PBEsol predicts that ZrScF₆ (Fm3̄m) has a calculated band gap of 0.00 eV.

r²SCAN with spin–orbit coupling predicts that Zn₂Pd₆Ni (P4₂/mnm) has a spin magnetisation of 0.12 T.

r²SCAN+rVV10 gives Ti₃AlN(100) (Pm3̄m) on top of NaMgAs(001) (P4/nmm) a shortest distance across of 2.36 Å and an interface dipole of 2.04 eV.

r²SCAN predicts that PuTh₂S₃ (C2/m) has an electrons per atom (filled shells, Th 6d) of 2.7, an electrons per atom (filled shells, Th 5f) of 0.6, a band centre from the Fermi level (filled shells, Th 5f) of -2.16 eV, an electrons per atom (filled shells, Pu 6d) of 2.2, an electrons per atom (filled shells, Pu 5f) of 5.6 and a band centre from the Fermi level (filled shells, Pu 5f) of -0.91 eV.

r²SCAN+rVV10 predicts that the (0001) surface plane of Bi₂Sr₂Se₅ (P3̄m1) (Se termination above Bi, from the bulk band edges) has a surface electron affinity of 4.99 eV.

r²SCAN+rVV10 gives C5H4CuO4 (P41212) a mean Bader charge (Cu) of 1.24 e, a mean Bader charge (H) of 0.09 e, a mean Bader charge (C) of 0.65 e and a mean Bader charge (O) of -1.21 e.

PBEsol+SOC predicts that the (112̄0) surface plane of Eu₂H₃Br (P3̄m1) (t_film = 4.0 Å) has a net moment of 2.32 μB per atom.

r²SCAN gives CoSmGe₂ (Cmcm) a wavelength (dip in reflectance) of 570 nm and a reflectance (dip in reflectance) of 39 %.

In the lab, GaN (P63mc) shows a volume of 11.52 Å³/atom (diffraction). r²SCAN gives cubic GaN a volume of 11.4 Å³ per atom.

PET-OMAD-S (machine-learned potential) predicts that Y2ScRh3 (P4/mmm) has a shear modulus (Hill average) of 36.44 GPa, a Young's modulus (Hill average) of 99.21 GPa, an elastic constant C11 of 157.9 GPa, an elastic constant C12 of 93.33 GPa, an elastic constant C13 of 102.4 GPa and an elastic constant C33 of 162.1 GPa.

r²SCAN predicts that ZnRu₃Y₃ (Cmcm) has a bulk modulus of 103 GPa.

r²SCAN gives Ni5Cu2Sb (I4/mmm) an interband ε2 (3 eV) of 9.8 and an interband ε2 (5 eV) of 7.4.

r²SCAN gives the (101̄1) surface plane of Sn₃TiNd₄O₁₄ (R3̄m) (remark: may be polar) a surface energy of 1.34 J/m².

r²SCAN+rVV10 predicts that InErCaCl₆ (P3̄1c) has a mean electron mass of 1.40 electron masses.

r²SCAN+rVV10 predicts that MgIn2GeN4 (I-4) has a shear modulus of 72 GPa and a Young's modulus of 186 GPa.

r²SCAN+U+rVV10 gives FeCu₂Br₄ (I4̄2m) an effective density of valence states at 300 K of 2.9e+20 per cm³, a distance to the next valence band of its spin of 0.00 eV and a distance to the valence top of the other spin of 0.08 eV.

r²SCAN+DMFT at 600 K with a fixed double counting, paramagnetic gives MnMo₃ (P4/nmm) (double counting: fixed, bands: r2scan, kelvin: 600) a paramagnet's gap by DMFT of 0.0 eV, a paramagnet's largest lasting local moment along one axis by DMFT of 2.05 μB and a largest instantaneous local moment along one axis by DMFT of 2.76 μB.

r²SCAN gives RhCrAlO₆ (P4₂nm) a rms displacement at 298 K (Al, c) of 0.054 Å, a rms displacement at 298 K (Al, perpendicular to c) of 0.061 Å, a rms displacement at 298 K (Cr, c) of 0.051 Å, a rms displacement at 298 K (Cr, perpendicular to c) of 0.062 Å, a rms displacement at 298 K (Rh, c) of 0.045 Å and a rms displacement at 298 K (Rh, perpendicular to c) of 0.049 Å.

HSE06 predicts that a neutral gallium antisite on the arsenic site (Ga_{As}) (site 2 of 2) in GaIn₆P₅As₂ (Cm) (supercell size: 42 atoms) has a calculated gap between filled and empty levels of 0.000 eV.

r²SCAN+D3(BJ) predicts that Sc2ZnAl (P4/mmm) (+2% biaxial strain in the (110) plane) has a density of states within about 0.2 eV of the Fermi level of 0.580 states/eV per atom, a mean Fermi velocity of 3.863 10⁵ m/s, an energy relative to the unstrained cell of 9.120 meV/atom and a mean in-plane stress, positive in tension of 3.728 GPa.

r²SCAN+U gives Ni2O3 (C2/m) a shear modulus of 74 GPa and a Young's modulus of 185 GPa.

r²SCAN+rVV10 gives the PdTe₂–ML SnS₂ interface a unrelaxed work of separation of 0.253 J/m², a spacing of 3.359 Å, a work function of the contact of 4.789 eV and a change of vacuum level on adding the sheet of 0.421 eV.

r²SCAN+U predicts that Ni₃O₄ (C2/m) has a plasma frequency of 0.24 eV, a rms Fermi velocity of 1.01 ×10⁵ m/s, a resistivity times mean free path of 909 ×10⁻¹⁶ Ω m², a lowest plasma frequency of 0.03 eV, a highest plasma frequency of 0.31 eV and a resistivity times mean free path along best axis of 564 ×10⁻¹⁶ Ω m².

r²SCAN+rVV10 predicts that the (001) surface plane of VBa₂S₄ (P2₁/m) (Ba termination above S) has an outer atoms move out from slab middle (Ba) of -0.35 Å.

r²SCAN+rVV10 gives C14H11BrO2S (P21) a field gradient Vzz (S) of 15.9 ×10²¹ V/m², a field gradient's asymmetry (S) of 0.49, a quadrupole coupling size (S) of 26.7 MHz, a highest NQR line (S) of 13.9 MHz, a field gradient Vzz (Br) of 76.2 ×10²¹ V/m² and a field gradient's asymmetry (Br) of 0.11.

r²SCAN gives Co₅Nb₄As₅ (I4̄) an electronic permittivity of 19.0, an ionic permittivity of 8.61, a refractive index of 4.36, a birefringence of 0.019, a reflectance below the gap of 0.393 and an electronic polarisability of 45.4 Å³ per formula unit.

HSE06+BSE gives Mg₂Si₂GeO₈ (C2) a binding energy of the lowest direct exciton of 0.748 eV and a refractive index at 589 nm with excitons of 1.824.

r²SCAN shifted to the HSE06 gap with spin–orbit coupling predicts that TaN (I4₁md) has a calculated onset above band gap of 0.32 eV, an onset of direct absorption at 10 per μm of 1.73 eV, a direct absorption at 589 nm of 24 per μm and an efficiency of an ideal solar cell 0.5 μm thick by direct absorption of 19.8 %.

r²SCAN+rVV10 and r²SCAN gives CuLaBaSeS₂ (Cmcm) an electron Frohlich coupling of 1.86, an electron polaron binding of 51 meV, an electron polaron mass of 1.0 m_e, a hole Frohlich coupling of 2.22, a hole polaron binding of 61 meV and a hole polaron mass of 1.6 m_e.

r²SCAN predicts that ordered Hg₀.₅Cd₀.₅Te (I4̄2d) has an energy of formation of -0.38 eV per atom.

r²SCAN predicts that the (100) surface of TmNi4In (F-43m) (ending in half a plane of Tm over 2 Ni) has a tensile surface stress averaged over directions of 2.1 N/m.

r²SCAN+rVV10 shifted to the HSE06 gap predicts that CS₂ (Cmce) has a refractive index at 589 nm (along a) of 1.69, a refractive index at 589 nm (along b) of 2.40 and a refractive index at 589 nm (along c) of 2.55.